First-principles data

Compound & Space group & Method & V$_{MLIP}$ (MLIP-relaxed geometry, not DFT-relaxed) [Å3/atom] & Energy of formation ΔE$_{f}$ from a machine-learned interatomic potential at the geometry optimized with that potential rather than DFT [eV atom⁻¹] & Energy relative to competing phases from a machine-learning potential, on a geometry optimized with the potential but not with DFT [meV/atom] & experiment \\
\hline
GaSc & #63 & a learned potential, on a structure that the potential relaxed and DFT didn't & 19.85 & -0.632 & -13 & volume = 19.98 Å³/atom (diffraction) \\
BeYH$_{2}$BO$_{5}$ & #4 & a learned potential, on a structure that the potential relaxed and DFT didn't & 8.20 & -2.686 & 41 & - \\
La$_{3}$Ca$_{2}$GeAs$_{2}$N & #63 & a learned potential, on a structure that the potential relaxed and DFT didn't & 24.21 & -1.305 & 16 & - \\